First-principles data

Ca5Pd4Ag (P4/mmm) by HISS → calculated electronic band gap 0.00 eV
beta-KrF2 (P42/mnm), at 4 GPa by HSE06+D3 → lattice constant a 4.373 Å, c 5.439 Å, ρ 3.890 g/cm³, ⟨d$_{NN}$⟩ 1.865 Å, shortest center-to-vertex distance in the Kr coordination polyhedron 1.865 Å, longest Kr–neighbour distance in the first coordination sphere 1.865 Å [measured: KrF2 (P42/mnm) at ambient pressure: a = 4.585, c = 5.827 Å (193 K); KrF2 (solid) at ambient pressure: density 3.24 g/cm³ (tetragonal, calculated from lattice constants, X-ray)]
La$_{4}$Pt$_{3}$ intermetallic (R$\bar{3}$c) by r²SCAN → ε$_{2}$ at 3 eV excluding the intraband (Drude) term 7.8, ε$_{2}$ at 5 eV excluding the intraband (Drude) term 7.5
Nb$_{8}$V intermetallic (I4/mmm) by r²SCAN → ρ 8.31 g/cm³, energy above the convex hull of competing phases 24 meV/atom, E$_{coh}$ 6.22 eV atom⁻¹, Fermi-level density of states 1.23 per eV per atom
Ag$_{2}$Mo$_{2}$O$_{7}$ (disilver dimolybdate) (P$\bar{1}$), Ag self-interstitial by r2SCAN with HSE06 band edges (remark: further charges may be stable) → zero-phonon line (ZPL) for hole capture at q = 0 2.60 eV, lattice relaxation energy for hole capture by the 0 charge state 0.52 eV, mean phonon energy ħω for hole capture at q = 0 69 meV, ΔE$_{b}$ (classical, nonradiative hole capture, q = 0) 2.06 eV, emission maximum assuming radiative hole capture by a center of charge 0 2.08 eV, emission bandwidth at 300 K for hole capture by a center of charge 0 0.48 eV
ordered Al$_{0.5}$Ga$_{0.5}$As$_{0.25}$Sb$_{0.75}$ (Pmm2) by optB88-vdW → formation energy -0.24 eV atom⁻¹
cesium actinium fluoride CsAc$_{2}$F$_{7}$ (Cmmm) by r²SCAN → energy above hull (E$_{hull}$) 110 meV/atom, E$_{coh}$ 5.52 eV atom⁻¹, ρ 5.13 g/cm³, spin-orbit-corrected formation energy per atom -4.132 eV atom⁻¹
LiMg4AlV4O10 (C2/m) by r2SCAN+U → ρ 4.36 g/cm³, energy above the convex hull of competing phases 32 meV/atom
beta-MoB2 (R-3m) by rev-vdW-DF2 → DOS within ~0.4 eV of E$_{F}$ 0.297 states/eV per atom
ordered Ba$_{0.5}$Sr$_{0.5}$MnO$_{3}$ (Fm$\bar{3}$m) by r2SCAN+U → B$_{0}$ 179 GPa
KTl intermetallic (P6$_{3}$/mmc) by r2SCAN+SOC (remark: The undoped crystal's own electrons and holes change the coefficient by 10 μV/K or more up to 10²⁰ per cm³ at 300 K, up to 10²⁰ at 600 K and up to 10²⁰ at 900 K, and the second set's often at heavier doping and lower temperature too. Those values, of which some even have their sign reversed, hang on the overlap, and on giving electrons and holes the same relaxation time. r2SCAN can close a real gap) → Seebeck tensor component S$_{aa}$ at 300 K without doping 21 μV/K, Seebeck tensor component S$_{aa}$ at 600 K without doping 10 μV/K, Seebeck tensor component S$_{aa}$ at 900 K without doping 0 μV/K, S$_{c}$ (undoped, 300 K) 91 μV/K, S$_{c}$ (undoped, 900 K) -9 μV/K
LaRhN (P42/mmc) by r²SCAN → L* value 78, colour parameter a* -3, CIELAB b* 15, chroma C* 15
vanadium telluride V$_{3}$Te (Pm$\bar{3}$n) by r²SCAN → plasma energy ħω_p 3.80 eV, v$_{F}$,rms 3.63 ×10⁵ m/s, ρ$_{0λ}$ product 12.6 ×10⁻¹⁶ Ω m²
sodium niobium selenide NaNbSe$_{2}$ (P6$_{3}$/mmc) by HSE → calculated smallest direct gap 1.57 eV
cesium sodium chromium bromide Cs$_{2}$NaCrBr$_{6}$ (P$\bar{3}$m1) by r2SCAN+SOC → orbital magnetic moment of chromium with spins along [110] 0.014 μB, orbital magnetic moment of bromine with spins along [110] 0.002 μB
potassium lithium arsenide K$_{2}$LiAs (R3m) by optB88-vdW (remark: doubtful: it relaxed to a cell whose proportions differ from the given one's by over 8%; without LO-TO splitting) → highest Γ-point phonon frequency 293 1/cm
hafnium tantalum titanium oxide Hf$_{2}$TaTiO$_{8}$ (C222) by r²SCAN → formation energy -3.52 eV atom⁻¹
CsGeSbI$_{6}$ (P312), P = 4 GPa by HSE → lowest zone-center optical phonon frequency (negative if imaginary) -29.74 1/cm
ZrO$_{2}$ (zirconium(IV) oxide) (Pnma) by r²SCAN → average Bader volume of Zr 10.1 Å3, average Bader volume of O 12.7 Å3
Dy4Si2O7S3 (I41/amd) by r²SCAN → mean net atomic charge of Dy from Bader analysis 2.15 e, mean net atomic charge of Si from Bader analysis 3.32 e, mean net atomic charge of O from Bader analysis -1.61 e, mean net atomic charge of S from Bader analysis -1.32 e
Rh$_{3}$SnBi$_{2}$ intermetallic (Cmcm) by r²SCAN → unscreened intraband plasma energy 5.34 eV, lowest of the three principal unscreened plasma energies 4.62 eV, lowest plasmon frequency 15.78 eV, quasi-static Q$_{LSPR}$ (−ε$_{1}$/ε$_{2}$) at 633 nm 0.48, solar energy absorption of an opaque layer 38 %, luminous transmittance T$_{lum}$ for a 10 nm thin film 36 %
MnPtAu$_{2}$ intermetallic (P4/mmm) by r²SCAN → mean net atomic charge of Mn from Bader analysis 1.10 e, mean net atomic charge of Pt from Bader analysis -0.48 e, mean net atomic charge of Au from Bader analysis -0.31 e
BaSiTeO$_{6}$ (P312) by r²SCAN → energy above hull (E$_{hull}$) 18 meV/atom, E$_{coh}$ 5.18 eV atom⁻¹, ρ 5.14 g/cm³, spin-orbit-corrected formation energy per atom -2.280 eV atom⁻¹
TaNbSi$_{3}$C$_{5}$ (P3m1) by HSE (remark: without LO-TO splitting) → highest Γ-point phonon frequency 824 1/cm